crystal  space group  method  result  experiment
monoclinic MgFe2TeCl4  C2  r2SCAN+U  calculated least direct gap 1.31 eV  -
monoclinic LaScSiO5  C2/c  DFT-PBE  calculated least direct gap 4.56 eV  -
monoclinic Na7Fe3O10  C2/m  r2SCAN+U  calculated least direct gap 0.99 eV  -
orthorhombic Pb3TeO4I2  Amm2  DFT-r2SCAN  calculated least direct gap 2.53 eV  -
orthorhombic BaFe2O4  Imm2  r2SCAN+U  calculated least direct gap 3.58 eV  -
tetragonal Tl4SeCl2  I-42d  DFT-HSE06  calculated least direct gap 1.78 eV  -
Na4LiF5  I4/mmm  DFT-PBE  calculated least direct gap 6.12 eV  -
cubic K2GeBr6  Fm-3m  HSE06+D3  calculated least direct gap 1.57 eV; density 3.95 g/cm³; energy above competing phases 40 meV/atom  -
monoclinic Li2FeSiO4  P2_1  DFT-HSE06  calculated least direct gap 3.65 eV; density 3.21 g/cm³  -
triclinic PdSeIBr  P-1  DFT-HSE06  calculated least direct gap 1.53 eV  -
cubic In3NbTe4  I-43m  DFT-HSE06  calculated least direct gap 1.26 eV  -
ramsdellite MnO2  Pnma  DFT-PBE  calculated least direct gap 0.83 eV  MnO2 (P42/mnm): band gap 0.26 eV (powder)
tetragonal Li2MgTiO4  P4/nmm  DFT-HSE06  calculated least direct gap 3.82 eV  -
tetragonal Sr3BN3  P4/mmm  DFT-HSE06  calculated least direct gap 1.35 eV  -
rhombohedral MgAl4C4  R-3m  DFT-HSE06  calculated least direct gap 2.68 eV; density 3.01 g/cm³; energy above competing phases 229 meV/atom  -
tetragonal LuBiGeWO8  I-4  DFT-HSE06  calculated least direct gap 3.83 eV; calculated band gap with spin-orbit coupling 3.36 eV; density 8.71 g/cm³; energy above competing phases 56 meV/atom  -